Calculated properties

According to r2SCAN+U shifted to the HSE06 gap, Fe5Ti3O12 in P1 has a calculated absorption onset relative to the band gap of 0.09 eV, a direct absorption edge (α = 10 μm⁻¹) of 1.90 eV, a 589 nm absorption coefficient due to k-conserving transitions of 2.4 per μm and an ideal solar cell efficiency for a 0.5 μm thick absorber with direct absorption only of 25.4 %. According to r2SCAN, Mn3Ti3Ge2Si in No. 189 has a CIELAB lightness L* of 76, a CIELAB a* of 8, a CIELAB b* of 2 and a C*_ab of 8. At the r2SCAN level, ScZr9Al2 in P4/mmm shows a volume-normalised absorption cross-section of a small spherical particle in water over 400–700 nm of 15 μm²/μm³ and a volume-normalised absorption cross-section of a small spherical particle in water over 700–1350 nm of 4.0 μm²/μm³. According to r2SCAN+rVV10, a (001) slab of Sn3AuSe2 in No. 139 (top layer Se, then Sn) has an outward relaxation of surface Se atoms relative to the slab center of -0.05 Å. According to r2SCAN, the (011) surface of La3Mn4Sn4 in Immm (ending in La over Mn, Sn, Sn and Mn) has an outward relaxation of surface La atoms relative to the slab center of -0.10 Å. At the r2SCAN+rVV10 level, a (001) slab of Ba5Sb4 in No. 64 shows a surface IP of 2.5 eV. According to r2SCAN+rVV10, melt-quenched amorphous HfO2–WO3 (83 mol% HfO2, 17 mol% WO3) (remark: a learned potential made the glass; this method failed its lab check; its conductivities tend to be low) has an Allen-Feldman thermal conductivity at 600 K of 0.839 W m-1 K-1. According to r2SCAN+SOC, conduction-band electrons in KCa4B3O9 in No. 40 has a maximum power factor divided by relaxation time at 300 K of 5.8 ×10¹⁰ W/(m K² s), a maximum power factor divided by relaxation time at 600 K of 12 ×10¹⁰ W/(m K² s) and a maximum power factor divided by relaxation time at 900 K of 20 ×10¹⁰ W/(m K² s). At the r2SCAN+rVV10 shifted to the HSE06 gap level, CH5N5O in Fdd2 shows a RI (long-wavelength limit) of 1.66, an ε_inf of 2.76, an optical constant n at 589 nm of 1.68, an optical anisotropy Δn in the long-wavelength limit of 0.202, a birefringence at 589 nm of 0.211 and an Abbe number V_d of 39. At the r2SCAN level, Hf2PTe in No. 194 shows a plasma energy ħω_p of 4.15 eV, a v_F,rms of 6.40 ×10⁵ m/s, a bulk resistivity × electron mean free path of 18.7 ×10⁻¹⁶ Ω m², a plasma frequency along the direction where it is lowest of 2.85 eV, a largest principal plasma frequency of 4.66 eV and a product of bulk resistivity and mean free path (ρ_0λ) along the optimal axis of 15.0 ×10⁻¹⁶ Ω m². Experiment gives unstrained CuInS2 (I-42d) a band gap of 1.5 eV (optical absorption and thermoreflectance). According to HSE06, CuAu-ordered copper indium sulfide (uniaxial strain ε = +1% along [110]) has a calculated minimum direct band gap of 1.225 eV, a median of the energy distribution of optical transitions of 6.443 eV, an E_strain of 0.260 meV/atom and a σ_uniaxial (tensile > 0) of 0.450 GPa. At the HSE06 level, C21H13NOS2 in No. 2 shows a calculated E_g^dir of 2.03 eV and a calculated E_g^SOC of 2.03 eV. According to HSE06, Pd4SbAs in No. 36 has a calculated band gap E_g of 0.0 eV. At the r2SCAN level, PaGeO4Br in C2/m shows a V_zz(Br) of -12.9 ×10²¹ V/m², an asymmetry parameter of the electric field gradient at Br of 0.96, a magnitude of the Br quadrupole coupling constant of 96.2 MHz and a highest pure quadrupole resonance frequency of bromine of 55.0 MHz. According to r2SCAN, CuIr2 in No. 164 has a total magnetic moment per atom of 0.0 μ_B/atom. According to r2SCAN, Cu2Ag2AsO6 in No. 12 has a C46 of -0.9 GPa.